Simulation summary

When AcAuSb2 [P4/nmm] is calculated with r2SCAN+rVV10, the volumetric mass density is 9.93 g/cc, the E_coh per atom is 4.15 eV/atom and the DOS at EF is 0.212 per eV per atom.
We ran DFT-r2SCAN on orthorhombic B3O4F [Pca2_1] and found that its volumetric mass density is 2.90 g/cc, its E_hull (compound itself excluded from the hull) is 15 meV per atom and its E_coh per atom is 6.46 eV/atom.
When hexagonal Y6Cu5Si7 [P-62m] (wavelength: 633, thickness: 10) is calculated with DFT-PBEsol, the smallest principal plasma frequency ħω_p is 1.88 eV, the middle principal plasma frequency normalised by the highest is 1, the reflectivity R(λ = 633 nm) is 41 %, the −ε1/ε2 at 633 nm is 0.00, the CIELAB lightness is 70 and the red–green coordinate a* is -1.
When tetragonal LaNiAsN [P4/nmm] is calculated with a learned potential, quasi-harmonic to first order, on a structure that the potential relaxed and DFT didn't, the thermal expansion coefficient along the c axis at room temperature from a machine-learned potential is 4.1 ppm/°C.
When cubic BAs (at 5 GPa) is calculated with DFT-HSE06, the calculated bandgap energy is 1.8 eV. As measured, BAs (zincblende, F-43m) at ambient pressure has a band gap of 1.82 eV.
When TlInCl4 [I-42m] is calculated with DFT-HSE06, the calculated bandgap energy is 4.2 eV.
When trigonal In3Ga2AlN6 [P3m1] is calculated with DFT-HSE06, the calculated minimum direct band gap is 1.211 eV.
We ran r2SCAN+U on LiCoGeO4 [P4122] and found that its magnetic moment is 0.0 μ_B/atom.
We ran PET-OMat on NiAs2O6 [P-31m] and found that its thermal pressure coefficient at room temperature from a machine-learning potential is 3.74 MPa/K.
When tetragonal TaP [I4_1md] is calculated with PET-OMAD-S (machine-learned potential), the bulk modulus is 202 GPa. Measurements on it find a bulk modulus of 225 GPa (synchrotron XRD in a diamond anvil cell).
We ran r2SCAN+rVV10 on a sheet of ZrNI [R-3m] (2 layers) and found that its cleavage energy Ecl is 0.3 J/m^2.
We ran derived from G0W0@r2SCAN on Sn3TeSe5 [P31m] (start: r²SCAN) and found that its calculated absolute difference between the G0W0 band gap and 0.95 eV is 0.16 eV.